Calculated properties

NpSnCl₆ [R3̄, No. 148] / r2SCAN+rVV10 / distance to the convex hull: 53 meV/atom / E_coh: 3.84 eV/atom / mass per unit volume: 4.08 g/cc / DFT+SOC formation energy: -1.804 eV/atom
Cu2Sc2Ge4O13 [P21/m] / Boltzmann equation in r2SCAN+U (remark: without scattering by spins) / r2SCAN+U Boltzmann-transport phonon thermal conductivity anisotropy factor (highest/lowest direction) at T = 300 K: 1.30 / r2SCAN+U BTE phonon thermal conductivity κ_ph in the direction of poorest heat conduction at 300 K: 2.94 W m-1 K-1 / average lattice thermal conductivity at 300 K (r2SCAN+U): 3.30 W m-1 K-1
CuGaGeTe₄ [I4̄, No. 82] / r2SCAN+rVV10 / formation enthalpy: -0.21 eV/atom
Ca₂IrZn [R3m, No. 160] / r2SCAN+rVV10 / R(450 nm): 54 % / R(550 nm): 51 % / R(633 nm): 51 % / R(650 nm): 51 %
dimolybdenum nitride [I4₁/amd, No. 141] / DFT (r2SCAN) / E_coh: 5.66 eV/atom
C₄H₁₂Br₆O₄Ta₂ [P1̄, No. 2] / rVV10 / V/N: 14.7 Å3/atom; vs measured: volume = 14.38 Å³/atom (100 K, diffraction)
Sc6Cu7Zn16 [Fm-3m] / DFT (r2SCAN) / R(450 nm): 50 % / R(550 nm): 59 % / R(633 nm): 59 % / R(650 nm): 60 %
Sr₂Sn₃O₈ [P6₃mc, No. 186] / DFT (r2SCAN) / static relative permittivity: 8.8